First-principles data

When Sc6Ge2SbS3 (C2/m) is calculated with r²SCAN, the mean ε2 over 800–2500 nm (interband only, no Drude term) is 11. We ran HSE06 on Li2In2TeS3 (C2, no. 5) and found that its calculated smallest valence-to-conduction band separation at the same k-point is 2.75 eV, its calculated E_g^SOC is 2.67 eV and its calculated direct gap E_g,dir with spin-orbit coupling included is 2.67 eV. We ran r2SCAN+rVV10 on TlPuH2Cl8 (P-1) and found that its E_f is -1.29 eV atom⁻¹. When Mg2PtPd3 (Cmmm, no. 65) is calculated with PET-OMat-S (machine-learned potential) (remark: without LO-TO splitting), the ω_max(Γ) is 283 1/cm. We ran r²SCAN on Cu2AgAu9 (P4/mmm, no. 123) and found that its DOS at the Fermi level is 0.28 per eV per atom. We ran r2SCAN+rVV10 on Rb2NaMgBr5 (Cmc21, no. 36) and found that its E_f is -1.81 eV atom⁻¹. We ran r2SCAN+rVV10 on Cs8O3I2 (C2/m, no. 12) and found that its E_hull is 82 meV/atom, its atomization energy per atom is 2.71 eV atom⁻¹, its mass per unit volume is 4.05 g/cm^3 and its formation enthalpy with spin-orbit coupling is -1.349 eV atom⁻¹. When Sc2SnSe4 (Cmcm, no. 63) is calculated with r2SCAN+rVV10, the calculated smallest valence-to-conduction band separation at the same k-point is 1.09 eV. Measurements on Ni3(PO4)2 (P21/c) find a volume of 10.65 Å³/atom (diffraction). When trinickel bis(orthophosphate) (P-1, no. 2) is calculated with r2SCAN+U, the atomic volume is 10.9 Å³/atom. When SrPd2SiP (I4mm) is calculated with r²SCAN, the atomic volume is 18.0 Å³/atom. We ran r²SCAN on Sr4Ru6O18Cl (I23, no. 197) and found that its Pugh's ductility index (B/G) is 2.12, its speed of sound (longitudinal) is 5.25 km s⁻¹, its v_t is 2.83 km s⁻¹, its average sound velocity is 3.16 km s⁻¹, its Debye temperature is 393 K and its κ_min is 1.1 W/mK. We ran r²SCAN on Zr4BiAsP2 (P-6m2, no. 187) and found that its intensity reflection coefficient at 450 nm is 46 %, its intensity reflection coefficient at 550 nm is 51 %, its intensity reflection coefficient at 633 nm is 49 % and its intensity reflection coefficient at 650 nm is 49 %. When Nb2Mo (I4/mmm, no. 139) is calculated with RPBE, the E_ads(H) from RPBE is -0.73 eV and the E_ads(H) − E_ads(OH) (RPBE) is 0.55 eV. When Cu2BeSiTe4 (I-42m) is calculated with strained cells' levels (r2SCAN, without spin-orbit coupling), the CBM deformation potential E_def is 3.4 eV. When Rb2KTlF4 (P2/m, no. 10) is calculated with r²SCAN, the n(Rb 4p) per atom summed over filled states is 6.0, the rubidium 4p band centre (filled states only, valence band top at zero) is -8.86 eV, the n(K 3p) per atom summed over filled states is 6.0, the potassium 3p band centre (filled states only, valence band top at zero) is -11.42 eV, the n(Tl 6s) per atom summed over filled states is 1.8 and the thallium 6s band centre (filled states only, valence band top at zero) is -2.61 eV. When NaAgAu2Br6 (P1, no. 1) is calculated with r2SCAN+rVV10, the calculated electronic band gap is 0.18 eV. When CsRbV2N4 (F-43m) is calculated with HSE06, the longitudinal sound velocity v_l (polycrystalline) is 6.424 km s⁻¹, the transverse sound velocity v_t of the polycrystalline aggregate is 3.291 km s⁻¹ and the Debye temperature from elastic constants is 422.8 K. When HgCrBr3 (R-3, no. 148) is calculated with r2SCAN+U+rVV10, the E_f is -0.71 eV atom⁻¹. When MgGaVO4 (P41, no. 76) is calculated with r2SCAN+U, the n(O 2p) per atom summed over filled states is 5.1 and the oxygen 2p band centre (filled states only, valence band top at zero) is -3.99 eV. When chalcopyrite cadmium silicon diarsenide (I-42d, no. 122) is calculated with r²SCAN, the n(Cd 4d) per atom summed over filled states is 10, the cadmium 4d band centre (filled states only, valence band top at zero) is -8.52 eV, the n(Si 3p) per atom summed over filled states is 2.4, the n(As 4s) per atom summed over filled states is 1.6, the arsenic 4s band centre (filled states only, valence band top at zero) is -10.91 eV and the n(As 4p) per atom summed over filled states is 4.0. When La8Bi5As (I-4, no. 82) is calculated with r2SCAN+rVV10, the density of states at the Fermi level with spin-orbit coupling is 0.90 per eV per atom. When Sr2MgAu4Zn3 (P-4m2, no. 115) is calculated with r²SCAN, the Drude plasma frequency is 5.12 eV, the √⟨v_F²⟩ is 7.22 ×10⁵ m/s, the product of electrical resistivity ρ and carrier mean free path λ is 14.6 ×10⁻¹⁶ Ω m², the lowest plasma frequency ω_p is 4.38 eV, the largest intraband plasma frequency is 5.45 eV and the ρλ along the most favorable axis is 12.6 ×10⁻¹⁶ Ω m². We ran r2SCAN with HSE06 band edges on Ba vacancy in BaHfSi3O9 (P-6c2) (remark: further charges may be stable) and found that its PL FWHM (300 K, electron capture, initial charge -1) is 0.85 eV. We ran RPBE on Cs3Nb2AsSe11 (Cc, no. 9) and found that its E_f is -0.74 eV atom⁻¹.